Calculated properties

rhombohedral CoGaO₃ (space group R3̄) by r²SCAN+U => average volume per atom 9.1 Å³ per atom
hexagonal LiBaP (space group P6₃/mmc) by LAK => average volume per atom 26.1 Å³ per atom
SrCo2BeSi (space group P4/nmm) by r2SCAN => average volume per atom 16.1 Å³ per atom
monoclinic Y₄Te₃S₄ (space group C2/m) by HSEsol => average volume per atom 26.9 Å³ per atom
GaTaO3 (space group R-3) by r2SCAN => average volume per atom 16.5 Å³ per atom
AlB2-type TiB₂ (space group P6/mmm) by r2SCAN => average volume per atom 8.5 Å³ per atom [expt.: volume = 8.59 Å³/atom (diffraction)]
monoclinic NaNbV₂O₈ (space group C2/m) by r²SCAN+rVV10 => average volume per atom 13.8 Å³ per atom
K3OCl (space group Pnma) by r²SCAN+rVV10 => average volume per atom 26.1 Å³ per atom
rock-salt PbSe (space group Fm-3m) by GFN1-xTB (tight binding) => average volume per atom 26.0 Å³ per atom [expt.: volume = 28.67 Å³/atom (298 K, diffraction)]
B2 TaW by PET-OMat-S (machine-learned potential) => average volume per atom 17.1 Å³ per atom
Li3Lu2Te4 (space group R-3m) by r2SCAN => average volume per atom 25.9 Å³ per atom
orthorhombic Th₃AlN (space group Cmcm) by r2SCAN => average volume per atom 24.3 Å³ per atom